First-principles data

compound  symmetry  case  expt.  functional  remark  result
Fm-3m VN(100) on I41/a BaWO4(001)  -  -  -  r²SCAN+rVV10  this method failed a lab check: work of separation  work of separation 0.647 J/m²
hexagonal VCrP  #189  -  -  r2SCAN  -  energy of formation -0.64 eV/atom
Zr2RuPdSb2  I-42d  -  -  r2SCAN  -  electron Frohlich coupling 0.362; electron polaron binding 11 meV; electron polaron mass 0.85 m_e; hole Frohlich coupling 0.344; hole polaron binding 10 meV; mean longitudinal polar phonon 30 meV
tetragonal PrCr2Si2C  #123  -  -  r2SCAN  -  mean phonon frequency (Pr) 129 cm-1; mean phonon frequency (Cr) 243 cm-1; mean phonon frequency (Si) 287 cm-1; mean phonon frequency (C) 516 cm-1
tetragonal Sr3Ga2O6  #139  -  -  HSE06  -  calculated band gap 2.85 eV
trigonal In5GaP5As  #156  +1% biaxial strain in the (11-20) plane  -  GFN1-xTB (tight binding)  without LO-TO splitting  top optical phonon 354 cm-1
FeSi-type PdAl  -  -  -  EAM (force field)  without LO-TO splitting  top optical phonon 293 cm-1
NiPt5Se12  C2/m  -  -  r²SCAN+rVV10  -  states at the Fermi level per eV per atom of its element (Ni 3d) 0.37; states at the Fermi level per eV per atom of its element (Pt 5d) 0.049; states at the Fermi level per eV per atom of its element (Se 4p) 0.10
trigonal Sn3S2Se2Te2  #156  -  -  LDA  -  volume 25.2 Å³/atom
monoclinic Cu2SiS3  #8  Cl(S) (next to 3 Cu and 1 Si), 1 in 18  -  r2SCAN  -  lattice constant a 6.364 Å; lattice constant b 10.92 Å; lattice constant c 6.135 Å; mean distance from the doped site to its 4 nearest neighbours 2.625 Å; change in volume per atom 1.786 %
orthorhombic LaZn4In  #65  on the lattice of LaCu4In  -  HSE03  -  density of states within about 0.2 eV of the Fermi level 0.231 states/eV per atom
C11H16Cl3N3OV  P21  -  -  HSE06  -  calculated band gap 4.14 eV
rutile magnesium fluoride  -  -  volume 10.73 Å³/atom (diffraction)  r2SCAN  -  volume 10.8 Å³/atom
cubic V4SbTe8  #216  -  -  r²SCAN+rVV10  -  log moment slope with log volume 0.44; hydrostatic bulk modulus 46.1 GPa
cubic Cs2YbFe(CN)6  #225  -  -  r2SCAN  -  mean Bader charge (Cs) 0.92 e; mean Bader charge (Yb) 1.79 e; mean Bader charge (Fe) 1.05 e; mean Bader charge (C) 0.81 e; mean Bader charge (N) -1.59 e
HfNCl  R-3m  electrons  -  HSE06 + SOC  -  Seebeck coefficient at 600 K (doping 1e+18 per cm³) -653 μV/K; Seebeck coefficient at 600 K (doping 1e+19 per cm³) -454 μV/K; Seebeck coefficient at 600 K (doping 1e+20 per cm³) -256 μV/K; Seebeck coefficient at 600 K (doping 1e+21 per cm³) -72 μV/K
triclinic K2Ca4USi4O16  #2  -  -  r2SCAN  -  bulk modulus 76 GPa
tetragonal Ba2PtAg3In4  #115  -  -  r2SCAN  -  absorption of a small sphere in water (400 to 700 nm) 31 μm²/μm³; absorption of a small sphere in water (700 to 1350 nm) 4.7 μm²/μm³
orthorhombic Fe2Pd3CuAl6  #71  (001) face  -  r2SCAN  -  surface energy 1.53 J/m2
Mg2Pb  Pnma  -  -  r2SCAN  -  field gradient Vzz (Pb) -10.4 ×10²¹ V/m²; field gradient's asymmetry (Pb) 0.82
CoAsS  Pmn21  -  -  HSE06  -  calculated smallest direct gap 1.751 eV
cubic TmAuSn  #216  p-type conduction  -  HSE06  -  Seebeck coefficient at 600 K (doping 1e+18 per cm³) 16 μV/K; Seebeck coefficient at 600 K (doping 1e+19 per cm³) 101 μV/K; Seebeck coefficient at 600 K (doping 1e+20 per cm³) 178 μV/K; Seebeck coefficient at 600 K (doping 1e+21 per cm³) 54 μV/K
monoclinic NbNi6Zn5  #10  -  -  r2SCAN  -  interband ε2 (0.5 eV) 83; interband ε2 (0.75 eV) 51; interband ε2 (1 eV) 40; interband ε2 (1.25 eV) 36; interband ε2 (1.5 eV) 30; interband ε2 (2 eV) 26
tetragonal W3VGeSi7  #99  -  -  PET-MAD-S 1.6 (machine-learned potential)  -  lowest optical phonon at the zone centre (negative if imaginary) 87.48 cm⁻¹